According to DFT-r2SCAN, GaAl$_2$P$_3$ (#156) (at 2 GPa) has an a of 3.838 Å, a unit-cell parameter c of 9.396 Å, a theoretical density of 3.002 g/cc, an average distance from each atom to its closest neighbor of 2.349 Å, a min. P–1NN distance of 2.348 Å and a longest P–neighbour distance in the first coordination sphere of 2.354 Å.

According to DFT-r2SCAN, HfNb3 (P4/mmm) has an a of 4.754 Å, a unit-cell parameter c of 3.346 Å, a theoretical density of 10.04 g/cc and an average distance from each atom to its closest neighbor of 2.907 Å.

At the AM05 level, MnNi (#123) shows an a of 2.491 Å and a unit-cell parameter c of 3.549 Å. Measurements on it find a = 2.6, c = 3.55 Å (L1_0, small primitive tetragonal cell).

At the DFT-r2SCAN level, BeP (#12) shows an a of 4.988 Å, a lattice parameter b of 5.502 Å, a unit-cell parameter c of 4.993 Å, a theoretical density of 2.228 g/cc, an average distance from each atom to its closest neighbor of 2.176 Å and a lattice parameter β (conventional cell) of 119.5 deg.

At the revTPSS level, Ni$_3$S$_4$ (trinickel tetrasulfide) (#227) shows an a of 9.372 Å. Experiment gives it a = 9.52 Å (spinel).

According to DFT-r2SCAN, BaRh$_2$P$_2$ (#139) has an a of 3.938 Å, a unit-cell parameter c of 12.79 Å, a theoretical density of 6.785 g/cc and an average distance from each atom to its closest neighbor of 2.553 Å. Measurements on it find a = 3.939, c = 12.576 Å (ThCr2Si2-type tetragonal, ceramic, 300 K, powder XRD).

At the DFT-r2SCAN level, ordered Sn$_{0.5}$Si$_{0.5}$O$_2$ (#65) (uniaxial [001] strain of +2%) shows an a of 6.200 Å, a lattice parameter b of 6.407 Å, a unit-cell parameter c of 3.009 Å, a theoretical density of 5.856 g/cc, an average distance from each atom to its closest neighbor of 1.837 Å and a min. O–1NN distance of 1.740 Å.

According to PBE+D3, RbClO$_3$ (rubidium chlorate) (#160) has an a of 6.087 Å and a unit-cell parameter c of 8.414 Å. Measurements on it find a = 6.089, c = 8.174 Å.

According to r2SCANh, CsNbB$_2$O$_6$ (#31) has an a of 7.560 Å, a lattice parameter b of 3.988 Å and a unit-cell parameter c of 9.746 Å. In experiments on it, a = 7.527, b = 3.988, c = 9.717 Å (diffraction, on the paper's own axes).

At the DFT-r2SCAN level, Pt substituting for Co (next to 4 Co, 4 Ru and 4 Ta) in Ta2Ru3Co3 (P-4m2) (1 in 12) shows an a of 3.779 Å, a unit-cell parameter c of 7.467 Å, a ⟨d$_{NN}$⟩ (dopant site, 12-fold coordination) of 2.685 Å and a volume change per atom of 1.199 %.

According to DFT-r2SCAN, Ta (Im-3m) has an a of 3.311 Å, a theoretical density of 16.56 g/cc, an average distance from each atom to its closest neighbor of 2.867 Å and a minimum distance between any two atoms of 2.867 Å. As measured, it has a = 3.303 Å (cubic) and a density of 16.65 g/cm³ (initial density of shock-compression samples).

According to PBE0, Na$_2$SrGeS$_4$ (#161) has an a of 23.743 Å and a unit-cell parameter c of 6.961 Å. As measured, it has a = 23.543, c = 6.946 Å (296 K, diffraction).